First-principles data

Formula  Symmetry  Case  Theory  Remark  Result  observed
LiZn<sub>3</sub>  Cmcm  -  r²SCAN  -  formation energy per atom -0.1 eV atom⁻¹  -
LaPbSn<sub>2</sub>  P4/mmm  -  GGA-PBEsol  -  DOS within ~0.4 eV of E<sub>F</sub> 0.576 states/eV per atom; Hill-averaged shear modulus G<sub>H</sub> 29.19 GPa; isotropic Young's modulus in the Voigt–Reuss–Hill (VRH) scheme 75.42 GPa; frequency of the highest optical mode at Γ in the computed cell 139.8 1/cm; mixing energy relative to LaPb<sub>3</sub> and LaSn<sub>3</sub> in the Pm-3m structure 7.865 meV atom⁻¹; VRH Poisson's ratio 0.292  -
BiK<sub>3</sub>  Fm-3m  at 2 gigapascals  r²SCAN  -  calculated smallest valence-to-conduction band gap at the same k-point 1.160 eV  -
ordered InSb<sub>0.25</sub>As<sub>0.75</sub>  Pmn2<sub>1</sub>  -  r2SCAN+rVV10  -  magnetization M 0.0 μB/atom  -
Ca<sub>3</sub>NbO<sub>4</sub>  Pm-3m  Lu<sub>Ca</sub> center, sublattice concentration 1/12  PET-OMat-S (machine-learned potential)  -  ΔE<sub>sub</sub> -0.5 eV  -
NpO<sub>3</sub>  R-3m  -  r²SCAN  -  calculated minimum direct band gap 0.53 eV  -
CN<sub>2</sub>NbZr<sub>2</sub>  I4mm  -  r²SCAN  -  DOS within ~0.2 eV of E<sub>F</sub> 0.310 states/eV per atom; intraband plasma frequency ω<sub>p</sub> (isotropic average) 6.510 eV; basal-plane Drude plasma energy ħω_p 7.555 eV; Drude ħω_p (c-axis component) 3.603 eV; ρ<sub>0λ</sub> averaged over transport directions 9.207 10⁻¹⁶ Ω m²; (ρλ)_ab 7.058 10⁻¹⁶ Ω m²  -
cubic Li<sub>2</sub>S  -  -  GW (G0W0 from PBE)  -  calculated bandgap 5.1 eV  -
Se<sub>3</sub>Th  Pnma  -  r²SCAN  -  magnetization M 0.0 μB/atom  -
CaFe<sub>3</sub>O<sub>5</sub>  Cmcm  -  r2SCAN+U  -  density ρ 4.95 g/cm^3; ΔE vs. competing phases -3 meV atom⁻¹  -
CdCl<sub>2</sub>  Pnnm  -  r2SCAN+rVV10  -  density ρ 4.17 g/cm^3; ΔE vs. competing phases 17 meV atom⁻¹; E<sub>coh</sub> 2.73 eV atom⁻¹  CdCl2 (R-3m): density = 4.05 g/cm³ (298 K), cohesive energy = 2.53 eV per atom
BeCdSSe  P3m1  -  PET-OMat-S (machine-learned potential)  -  volume per atom 22 A^3/atom  -
MoS<sub>8</sub>TiW<sub>2</sub>  P3m1  +3% [11-20] uniaxial strain, lateral dimensions fixed  PBE+D3(BJ)  -  mean NN distance 2.407 Å; distance from tungsten to the closest atom in its first coordination shell 2.410 Å; distance from W to its farthest first-shell neighbor 2.431 Å  -
CLi  Immm  -  PET-OMAD-S+D3(BJ) (machine-learned potential)  -  volume per atom 11 A^3/atom  volume = 11.99 Å³/atom (diffraction)
ZrH3  Pm-3n  -  r²SCAN  -  density ρ 5.48 g/cm^3; ΔE vs. competing phases 73 meV atom⁻¹; electronic density of states at the Fermi level N(E<sub>F</sub>) 0.21 per eV per atom  -
C<sub>4</sub>HfTa<sub>3</sub>  P4/mmm  -  GGA-PBEsol  without LO-TO splitting  maximum zone-center phonon frequency (no LO-TO splitting) 645 1/cm  -